First-principles data

formula  symmetry  system  functional  remark  result  experiment
Ag<sub>3</sub>PTe<sub>4</sub>  Pmn2<sub>1</sub>, No. 31  CB electrons  r2SCAN+SOC  The undoped crystal's own electrons and holes change the coefficient by 10 μV/K or more up to 10¹⁸ per cm³ at 300 K, up to 10¹⁹ at 600 K and up to 10²⁰ at 900 K, and the second set's often at heavier doping and lower temperature too. Those values, of which some even have their sign reversed, hang on the gap, and on giving electrons and holes the same relaxation time. r2SCAN usually makes a gap too narrow. HSE06 gives these bands a gap of 0.52 eV  Seebeck coefficient (1e+18 cm⁻³ doping, 600 K) -34 uV/K; Seebeck coefficient (1e+19 cm⁻³ doping, 600 K) -178 uV/K; Seebeck coefficient (1e+20 cm⁻³ doping, 600 K) -195 uV/K; Seebeck coefficient (1e+21 cm⁻³ doping, 600 K) -76 uV/K  -
C10H12MnO4P  P-1  -  r2SCAN+rVV10  -  theoretical electronic band gap 3.35 eV  -
lead orthogermanate  I4/mmm, No. 139  -  hybrid DFT (HSE06)  -  theoretical electronic band gap 2.45 eV  -
Ir2TaScSb2  Pmn2_1, no. 31  conduction electrons  HSE06+SOC  -  maximum S²σ/τ at room temperature 3.8 ×10¹⁰ W/(m K² s); maximum S²σ/τ at 600 K 12 ×10¹⁰ W/(m K² s); maximum S²σ/τ at 900 K 21 ×10¹⁰ W/(m K² s)  -
Cs<sub>3</sub>Ho<sub>2</sub>Br<sub>9</sub>  R-3c, No. 167  300 K  r2SCAN+rVV10  -  lattice thermal conductivity (k<sub>L</sub>) 0.31 W/mK; isotopically pure lattice thermal conductivity 0.31 W/mK; lattice contribution to the thermal conductivity with 100 nm grains 0.29 W/mK; phonon thermal diffusivity 0.27 mm²/s; C<sub>V</sub>/V 1.14 MJ/(m³ K); heat-capacity-weighted phonon–phonon linewidth in per cent of frequency 5.7  -
eta-Ti<sub>4</sub>Ni<sub>2</sub>O  -  -  hybrid DFT (HSE06)  doubtful: it includes the strain energy of another functional's geometry  E<sub>form</sub> -1.13 eV per atom  -
Ag<sub>2</sub>Pt<sub>3</sub>Se<sub>8</sub>  C2/m, No. 12  -  DFT (r2SCAN)  -  intraband plasma frequency 1.62 eV; square root of the mean-square Fermi velocity 2.38 ×10⁵ m/s; ρ<sub>0</sub> × λ 48.3 ×10⁻¹⁶ Ω m²; lowest free-carrier plasma energy 1.00 eV; maximum plasma frequency 1.90 eV; product of resistivity and electron mean free path along the most favourable axis 35.8 ×10⁻¹⁶ Ω m²  -
YScRh  P-62m, No. 189  -  DFT (r2SCAN)  -  average imaginary part of the interband relative permittivity (800–2500 nm) 23  -
Ba<sub>2</sub>CoAuN<sub>2</sub>  Pmmm, No. 47  -  DFT (PBEsol)  -  net magnetic moment μ 0.00 μ_B/atom  -
B2 TiNi  Pm-3m  -  r2SCAN+rVV10  -  shear modulus of a randomly oriented polycrystal 35.3 GPa; isotropic modulus of elasticity E 99.5 GPa; aggregate Poisson's ratio 0.407; elastic stiffness c11 208 GPa; elastic stiffness c12 164 GPa; elastic stiffness c13 164 GPa  Young's modulus = 83 GPa (austenite, approximate value), Poisson's ratio = 0.33 (austenite), C11 = 180 GPa (B2), C12 = 150 GPa (B2); TiNi (phase not stated): shear modulus = 27 GPa (parent (austenite) phase)
NaLiZnSnSe<sub>4</sub>  Pc, No. 7  -  PET-OMat-S (machine-learned potential)  -  E<sub>form</sub> -0.79 eV per atom  -
LaPtAgAl2  P4/nmm  -  DFT (r2SCAN)  -  intraband plasma frequency 4.42 eV; square root of the mean-square Fermi velocity 5.09 ×10⁵ m/s; ρ<sub>0</sub> × λ 13.6 ×10⁻¹⁶ Ω m²; lowest free-carrier plasma energy 2.86 eV; maximum plasma frequency 5.02 eV; product of resistivity and electron mean free path along the most favourable axis 10.4 ×10⁻¹⁶ Ω m²  -
indium monosulfide  R-3m, No. 166  -3% equibiaxial strain in (0001)  PET-OMAD-S+D3(BJ) (machine-learned potential)  without LO-TO splitting  highest-frequency Γ mode without LO–TO splitting 327 cm-1  unstrained InS (Pnnm): highest zone-centre phonon = 317.6 cm⁻¹ (single crystal, 300 K, Raman scattering)
Hf<sub>3</sub>AuC  Cmcm, No. 63  -  DFT (r2SCAN)  -  minimum Hf–C interatomic distance 2.28 Å; minimum Hf–Au interatomic distance 2.84 Å  -
Na2SrMgBi2  Pmc21  -  r2SCAN+rVV10  -  G 14.8 GPa; Young's modulus 38.0 GPa; Poisson ratio (ν) 0.28; density 5.19 g cm⁻³; bulk modulus 28.6 GPa; universal anisotropy index A^U 0.92  -
Mg<sub>2</sub>ZnS<sub>3</sub>  Cc, No. 9  Vac<sub>S</sub>, at (0.38, 0.08, 0.13) on Wyckoff site 4a, growth optimized to form this defect  r2SCAN with HSE06 band edges  -  formation energy with the Fermi level at midgap 2.23 eV  -
Sr<sub>4</sub>Bi<sub>6</sub>O<sub>19</sub>  I23, No. 197  -  DFT (r2SCAN)  -  elastic stiffness C11 134 GPa; elastic stiffness C12 14.6 GPa; elastic stiffness C44 19.2 GPa  -
K<sub>2</sub>Ba<sub>3</sub>Mg<sub>2</sub>H<sub>12</sub>  R-3m, No. 166  -  a learned potential, harmonic, on a structure that the potential relaxed and DFT didn't  -  lowest Γ-point optical phonon frequency from a machine-learned potential (negative if imaginary) 30 cm-1; highest Γ-point phonon frequency without LO-TO splitting (machine-learning potential) 1340 cm-1; minimum phonon frequency over cell-doubling q-points with a machine-learned interatomic potential (negative values denote imaginary frequencies) 27 cm-1; MLIP minimum phonon frequency ω<sub>min</sub> (negative if imaginary, otherwise 0) 0 cm-1; maximum phonon frequency (machine-learning potential) 1340 cm-1; average vibrational frequency calculated with a machine-learned force field 559 cm-1  -
KLaCu<sub>4</sub>O<sub>8</sub>  I-4m2, No. 119  -  hybrid DFT (HSE06)  -  net magnetic moment μ 0.00 μ_B/atom  -
Mn<sub>3</sub>Ge  Fm-3m, No. 225  -  DFT (LDA)  doubtful: it includes the strain energy of another functional's geometry  E<sub>form</sub> 0.33 eV per atom  -
La<sub>2</sub>CrO<sub>6</sub>  C2/c, No. 15  Vac<sub>Cr</sub><sup>0</sup>, Cr-rich conditions  DFT (r2SCAN)  -  unrelaxed formation energy E<sub>f</sub> 16.00 eV; ΔM<sub>tot</sub> 0.0 μB  -
silicon  Ia-3, No. 206  +3.6% uniaxial deformation along [001]  WC  -  E<sub>strained</sub> − E<sub>unstrained</sub> 11.51 meV per atom; uniaxial stress (tension positive) 5.541 GPa  -
Sc4NiIn3  P4/mmm  neutral Sc vacancy (13-fold site), 32-atom cell  DFT (r2SCAN)  doubtful  cell spin magnetic moment 3.426 μB  -
Ti<sub>4</sub>Mo<sub>2</sub>Ge<sub>5</sub>  C2/c, No. 15  As<sub>Ge</sub> (next to 2 Ge, 4 Mo and 5 Ti), substitution level 1/20  DFT (PBEsol)  -  substitutional energy 0.00 eV  -
ε-iron monosilicide  P2<sub>1</sub>3, No. 198  -  OFR2  -  net magnetic moment μ 0.00 μ_B/atom  FeSi (phase not stated): saturation moment per atom = 0.1 μB (5 K, disordered alloy, per Fe atom, magnetisation measurements)
MgTiPdAu  F-43m, No. 216  -  DFT (r2SCAN)  -  Ti-3d N(E<sub>F</sub>) per eV per Ti atom 1.96; Pd-4d N(E<sub>F</sub>) per eV per Pd atom 0.30; Au-5d N(E<sub>F</sub>) per eV per Au atom 0.15  -
LiB<sub>13</sub>C<sub>2</sub>  Imma, No. 74  Vac<sub>C</sub>  hybrid DFT (HSE06)  -  (2+/1+) defect level above the top of the valence band 0.06 eV; (2+/1+) defect level below the bottom of the conduction band 3.33 eV; (1+/0) defect level above the top of the valence band 0.39 eV; (1+/0) defect level below the bottom of the conduction band 3.01 eV; (0/1-) defect level above the top of the valence band 1.30 eV; (0/1-) defect level below the bottom of the conduction band 2.09 eV  -
SrIrIO<sub>6</sub>  P312, No. 149  -  DFT (r2SCAN)  -  average Bader volume of Sr 17.7 Å3; average Bader volume of Ir 13.5 Å3; average Bader volume of I 9.8 Å3; average Bader volume of O 14.6 Å3  -
Sn2PtS4Se2  C2/m  +1% biaxial strain in the (100) plane, other dimensions held  PET-OMat-S+D3(BJ) (machine-learned potential)  -  E<sub>strained</sub> − E<sub>unstrained</sub> 1.747 meV per atom; average of the two in-plane principal stresses (tension taken as positive) 1.230 GPa  -
UNi<sub>4</sub>P<sub>2</sub>  P4<sub>2</sub>/mnm, No. 136  -  DFT (r2SCAN)  -  theoretical electronic band gap 0.00 eV  -
hexagonal ScB<sub>2</sub>(11-20)/tetragonal PtS(101) interface  -  -  r2SCAN+rVV10  -  closest atomic contact across the interface 1.91 Å; interface dipole Δ -1.34 eV  -
Ru<sub>2</sub>CuAl<sub>2</sub>Ga  I4/mmm, No. 139  -  DFT (PBEsol)  doubtful  unit-cell parameter c 17.08 Å  -